Co3Fe2Ge (space group P-3m1) / r²SCAN / bulk elastic modulus: 200 GPa
cubic BAs / PET-OMat-S (machine-learned potential) / average volume per atom: 14.0 Å³ per atom [lab value: volume = 13.63 Å³/atom (diffraction)]
Zn2SbAs (space group P212121) / r²SCAN+rVV10 / modulus of rigidity (G): 38 GPa / tensile modulus: 96 GPa
PbTe3 (100) (space group P4/nmm), 11.2 Å thin film / optPBE-vdW / work function Φ: 4.55 eV
RuAl (100) [Pm-3m]/GaN (100) [F-43m] Schottky contact / r²SCAN+rVV10 with HSE06 band edges (remark: this method failed a lab check: a barrier's change between two metals on one substrate) / Schottky barrier to the conduction band: 1.17 eV / Schottky barrier to the valence band: 1.84 eV
AgZr4Se8 (space group R-3m) / r²SCAN+rVV10 / EFG tensor eigenvalue Vzz for Ag: -1.25 ×10²¹ V/m² / ηQ(Ag): 0.00
Al3ScLa2 (space group R-3m) / r²SCAN / absorptive part of the interband relative permittivity at 0.5 eV: 63 / absorptive part of the interband relative permittivity at 0.75 eV: 71 / absorptive part of the interband relative permittivity at 1 eV: 45 / absorptive part of the interband relative permittivity at 1.25 eV: 37 / absorptive part of the interband relative permittivity at 1.5 eV: 33 / absorptive part of the interband relative permittivity at 2 eV: 21
TiHfBa2O6 (space group P4mm), n-type carriers / HSE06 with spin–orbit coupling / thermoelectric power (TEP) at 600 K with doping of 1e+18 per cubic centimetre: -590 uV/K / thermoelectric power (TEP) at 600 K with doping of 1e+19 per cubic centimetre: -392 uV/K / thermoelectric power (TEP) at 600 K with doping of 1e+20 per cubic centimetre: -206 uV/K / thermoelectric power (TEP) at 600 K with doping of 1e+21 per cubic centimetre: -85 uV/K
Sn4Cu11Ni (space group Pmm2), neutral tin on the copper site (Sn_Cu) (site 1 of 6), 32-atom supercell, referenced to the pure elements / HSE06 (remark: doubtful: it includes the strain energy of another functional's geometry) / defect formation energy: 1.61 eV
HgZn3S4 (space group Pmn21), K on Zn's site / r²SCAN, against HSE06's band edges / EC − ED: 1.73 eV / energy of the defect's acceptor level (E_VBM = 0): 0.69 eV / depth of the deepest CTL from the closest band edge: 0.69 eV
Ga4Ir3Sr (space group P4/mmm) / r²SCAN / electron occupation of the 5d subshell per iridium atom: 8.2 / Ir 5d-band center vs. EF (occupied states): -2.84 eV / electron occupation of the 4s subshell per gallium atom: 1.1 / Ga 4s-band center vs. EF (occupied states): -6.90 eV / electron occupation of the 4p subshell per gallium atom: 2.0 / Ga 4p-band center vs. EF (occupied states): -3.87 eV
Zn2Ti3O (space group P4132) / Meep, on r²SCAN / WGP extinction ratio at 193 nm: 12.9 dB / TM transmittance of the wire-grid polarizer at 193 nm: 26 %